Calculated properties

Within r2SCAN, an Al monovacancy (V_Al) in a-La20Al20O60 (mean value for the sites sampled) (remark: the same calculation in HSE06 failed its lab check; a learned potential made the glass) is found to have a (−1/−2) charge transition level above the VBM of 1.44 eV, a (−2/−3) charge transition level above the VBM of 0.78 eV and a (−1/−3) charge transition level above the VBM of 1.11 eV.
CdSiN2 [I-42d] was studied in PET-MAD-S 1.6+D3(BJ) (machine-learned potential), where its lowest zone-centre optic mode frequency (negative when imaginary) equals 127.2 1/cm.
Within r2SCAN, In3Pt4PdBa2 [P-4m2] is found to have a Vzz(Ba) of -0.90 ×10²¹ V/m², a ηQ(Ba) of 0.83, an absolute value of the nuclear quadrupole coupling constant of barium of 5.16 MHz, a highest-frequency Ba NQR line of 2.86 MHz and a ηQ(Pd) of 0.00.
Within HSE06, CuRhO2 [P63/mmc] is found to have a theoretical minimum vertical gap between the valence and conduction bands of 3.00 eV and a theoretical band gap including spin-orbit coupling of 2.23 eV. Experiment gives CuRhO2 (3-layer polytype, R-3m) a band gap of 1.9 eV (powder, absorption edge in diffuse reflectance).
Within r2SCAN, La3Ag3Sb4 [I-43d] is found to have a hole effective mass mh* harmonically averaged over directions of 0.536 mₑ.
Within PET-OMAD-S (machine-learned potential), the (11-20) surface plane of NaSe (sodium diselenide) [P63/mmc] (thickness t = 4.7 Å) is found to have a surface energy γ of 0.3 J/m².
Within TPSS, PtCoGeSi [Pmc21] is found to have a theoretical band gap of 0.0 eV.
Within r2SCAN+rVV10, Mg3Rb2Cl8 [C2/m] is found to have a mean Bader charge on rubidium atoms of 0.87 e, a mean Bader charge on magnesium atoms of 1.74 e and a mean Bader charge on chlorine atoms of -0.87 e.